C5H10N10O2 (P-1); r²SCAN+rVV10; calculated E_gap: 3.55 eV
EuBr2·H2O (Pnma); r2SCAN meta-GGA; calculated E_gap: 1.49 eV
C16H18AuCl2NO2 (P-1); r²SCAN+rVV10; calculated E_gap: 2.99 eV
Sc-Ti-Ni compound ScTiNi4 (F-43m); r2SCAN meta-GGA; calculated E_gap: 0.00 eV
Al2SSe2 (I41md); M06; calculated E_gap: 4.21 eV
Zr-Zn-In compound Zr3Zn4In2 (C2/m), (010) face, 6.6 Å film; HSE06 hybrid DFT; calculated E_gap: 0.00 eV
La4P2TeS (P2/m); r²SCAN+rVV10; calculated E_gap: 0.00 eV
Ag3PbBr2F6 (C2/m); r2SCAN meta-GGA; calculated E_gap: 0.00 eV
C8H8Cu2Mo4N4O13 (P-1); HSE06 hybrid DFT; calculated E_gap: 1.86 eV
calcium magnesium chloride (Ca2MgCl6) (C2/m); HSE06 hybrid DFT; calculated E_gap: 6.53 eV
AlSiTe3 (C2/m), +1.5% biaxial strain in the (001) plane, other dimensions held; rVV10; calculated E_gap: 0.82 eV
tantalum ruthenium tin carbide (Ta3RuSn2C) (Fd-3m); DFT (PBEsol); calculated E_gap: 0.00 eV
Ag2Mn4GeTe3 (P-4m2); r²SCAN+rVV10; calculated E_gap: 0.00 eV
cesium copper chloride (Cs2CuCl5) (I4mm); r²SCAN+rVV10; calculated E_gap: 0.39 eV
lanthanum rhodium silicide (La2RhSi) (Amm2); r2SCAN meta-GGA; calculated E_gap: 0.00 eV
barium indium arsenide (BaInAs) (Pnma); HSE06 hybrid DFT; calculated E_gap: 0.00 eV
cesium lithium plutonium chloride (CsLiPuCl6) (P-31c); HSE06 hybrid DFT; calculated E_gap: 2.88 eV
barium indium selenide (Ba3In2Se6) (I4/mmm); HSE06 hybrid DFT; calculated E_gap: 0.00 eV
Cd3TeO5 (P3121); r²SCAN+rVV10; calculated E_gap: 2.38 eV
hcp Cu (P63/mmc); HSE06 hybrid DFT; calculated E_gap: 0.00 eV; vs experiment: Cu (Fm-3m): band gap = 0 eV (a metal, no gap)
La4ScAg (P4/mmm); r2SCAN meta-GGA; calculated E_gap: 0.00 eV
Li3ClI2 (Imm2), -0.75% biaxial strain in the (001) plane; r2SCAN meta-GGA; calculated E_gap: 4.75 eV
K2NpIr3O12 (R-3m); HSE06 hybrid DFT; calculated E_gap: 0.00 eV
wurtzite-derived Mg2PN3; GW (G0W0 from r²SCAN); calculated E_gap: 5.83 eV; vs experiment: band gap = 5.0 eV (powder, diffuse reflectance)